Simulation summary

According to PBEsol, boron nitride (space group F-43m) (-1% biaxial strain in the (001) plane) has a Poisson's ratio (Hill) of 0.130, a longitudinal sound velocity vl (polycrystalline) of 16.25 km/s, a polycrystalline transverse sound velocity of 10.60 km/s and an elastic Debye temperature θD of 1927 K. Experimentally, unstrained BN (cubic, F-43m) has a Poisson's ratio of 0.15 and a longitudinal speed of sound of 16365 m/s (polycrystal, sintered single-phase compact). Experimentally, unstrained BN (cubic, zinc blende, F-43m) has a Debye temperature of 1730 K. Experimentally, unstrained BN (zincblende, F-43m) has a transverse speed of sound of 10.78 km/s (orientational average, from measured elastic moduli).

According to HSE06, rhombohedral double perovskite TaBiBa2O6 has a heat of formation of -2.57 eV/atom.

According to vdW-DF3-opt2, potassium cadmium fluoride (space group R-3c) has a theoretical density of 4.23 g/cc and an energy relative to competing phases of 8 meV atom⁻¹.

At the PBEsol level, mixed-valence perovskite AuCsBr3 shows a theoretical density of 5.749 g/cc, an average nearest-neighbor distance ⟨dNN⟩ of 2.744 Å, a unit-cell edge length a of 7.643 Å and a lattice constant c of 11.27 Å. Experimentally, AuCsBr3 (I4/mmm) has a = 7.787 Å (tetragonal distorted perovskite, single crystal, 298 K, single-crystal X-ray diffraction).